compound  space group  system  expt.  method  calculated energy band gap [eV]
MgTe  F-43m  at 1.5 GPa  MgTe (F-43m) at ambient pressure: band gap 3.5 eV (quoted in the Experimental column of Table 1)  B3PW91  3.84